Computed values

NaHf2BO6 (P2_1/c, monoclinic) by r²SCAN -> cell volume per atom 11.6 A^3/atom
sillenite-type Bi12TiO20 by r²SCAN -> elastic constant C11 128 GPa, elastic constant C12 28.9 GPa, elastic constant C44 23.7 GPa; vs measured: C11 = 125 GPa (295 K), C12 = 26 GPa (295 K, piezoelectric resonance), C44 = 25 GPa (295 K, piezoelectric resonance)
YNbRu2 (Fm-3m) by r²SCAN -> bulk modulus K 180 GPa
MoIr in contact with 4H-SiC(000-1) by r²SCAN with HSE06 band edges (remark: this method failed its lab check) -> n-type Schottky barrier height 1.06 eV, p-type Schottky barrier height 2.07 eV
HfRuIr6 (P4/mmm, tetragonal) by MACE-MPA-0 (machine-learned potential) (remark: without LO-TO splitting) -> top zone-centre optical mode 166 cm⁻¹
amorphous Si4O5N2, N on O's site by HSE (remark: this method missed its lab check in oxides; a learned potential made the glass; HSE06 spreads holes too much in silica) -> σ of the vertical level E − E_V over sites, q = +1 → 0 0.41 eV, σ of the vertical level E − E_V over sites, q = 0 → -1 0.40 eV, σ of the vertical level E − E_V over sites, q = -1 → 0 0.40 eV
NiFeTe (P-3m1) by r²SCAN+rVV10 -> elastic constant C11 160 GPa, elastic constant C12 75.7 GPa, elastic constant C13 18.0 GPa, elastic constant C33 52.7 GPa, elastic constant C44 17.6 GPa, elastic constant C14 11.4 GPa
CaRhP (P-6m2, hexagonal) by HSE12s -> average Fermi velocity 5.269 10⁵ m/s
Cs2Na2ZnAs2 (R-3m) by r²SCAN+rVV10 shifted to the HSE06 gap -> long-wavelength refractive index 2.41, electronic dielectric constant 5.79, n at 589 nm 3.02, long-wavelength refractive-index anisotropy 0.448, refractive-index anisotropy at 589 nm 0.680, photon energy hν at the 1 per micron onset of direct absorption 2.02 eV
L12 ScGa3 by r²SCAN -> intraband plasma frequency Ω_p 7.1 eV, rms Fermi velocity 0.85 ×10⁶ m/s, density of states at the Fermi level for both spins 0.45 per eV per atom, electron–phonon mass-enhancement parameter λ 0.57, transport electron-phonon coupling constant 0.58, phonon energy at which the cumulative transport electron-phonon coupling reaches half its total 17 meV; vs measured: electron–phonon coupling constant = 0.45 (by McMillan's formula, inverted McMillan formula from Tc and the Debye temperature)
Mn3Pb (Pm-3m) by r²SCAN+rVV10 (remark: not the ground state) -> total magnetic moment per atom 2.97 μB per atom
GaPOSe3 (P1, triclinic) by r²SCAN+D3(BJ) (remark: doubtful) -> hole conductivity effective mass (directional harmonic mean) 1.190 m_0
Heusler DyPd2Sn by r²SCAN -> phonon cutoff energy 19 meV
TiVWB6 (P-6m2) by r²SCAN -> shear modulus of elasticity 230 GPa, modulus of elasticity in tension 545 GPa
Sr2Cr2OSe2F2 (I4/mmm, tetragonal) by r²SCAN -> Néel point 322 K, T_MFA 769 K, asymptotic Curie temperature -772 K, bandwidth of spin-wave excitations 122 meV, highest magnon speed 31 km s⁻¹
SrCuSbOSe2 (P2_1/m, monoclinic), Li on the Sr site by r²SCAN with HSE06 band edges -> acceptor level (0/1-) above E_v 0.06 eV, acceptor level (0/1-) below E_c 1.81 eV
CuBSeS (I2_12_12_1, orthorhombic) by r²SCAN -> rms atomic displacement of copper per Cartesian direction at 0 K 0.048 Å, rms atomic displacement of boron per Cartesian direction at 0 K 0.058 Å, rms atomic displacement of selenium per Cartesian direction at 0 K 0.037 Å, rms atomic displacement of sulfur per Cartesian direction at 0 K 0.045 Å
Y5PdZn4 (P4/mmm) by r²SCAN -> interband contribution to ε_2 at 3 eV 11, interband contribution to ε_2 at 5 eV 5.9
Ti3InN (C2/m, monoclinic) by r²SCAN -> formation energy -0.95 eV per atom
ε-tricobalt nitride, at 300 K by r²SCAN (remark: metallic, and in good metals electrons carry most of the heat; the lattice part leaves out scattering by electrons, so may be too high) -> lattice heat conductivity 10 W/(m K), isotopically pure lattice thermal conductivity 10 W/(m K), κ_lat (grain size 100 nm) 7.7 W/(m K), thermal diffusivity of the lattice 2.8 mm²/s, constant-volume heat capacity 3.59 MJ/(m³ K), heat-capacity-weighted anharmonic linewidth-to-frequency ratio in percent 0.61
LuSBr (Pmmn, orthorhombic), n-type carriers by r²SCAN + spin-orbit coupling -> maximum PF/τ at room temperature with a Seebeck coefficient of at least 100 μV/K in magnitude 16 ×10¹⁰ W/(m K² s)
LaSi2Al2 (I4/mmm, tetragonal) by GGA-PBEsol -> electron-phonon resistivity at 300 K 22.7 μΩ-cm
HgGa4As4Se (R3m, rhombohedral), at 300 K by r²SCAN+rVV10 -> lattice heat conductivity 3.6 W/(m K), isotopically pure lattice thermal conductivity 3.7 W/(m K), κ_lat (grain size 100 nm) 3.1 W/(m K), thermal diffusivity of the lattice 2.2 mm²/s, constant-volume heat capacity 1.65 MJ/(m³ K), heat-capacity-weighted anharmonic linewidth-to-frequency ratio in percent 3.3
Sr2SbSnAs (P2_1/m, monoclinic) by GGA-PBEsol -> arithmetic mean of the Voigt and Reuss shear moduli 12.63 GPa, VRH-averaged elastic modulus E 33.53 GPa, Poisson's ratio (Voigt–Reuss–Hill average) 0.328, isotropic aggregate V_P 3.171 km s⁻¹, polycrystalline transverse sound velocity 1.605 km s⁻¹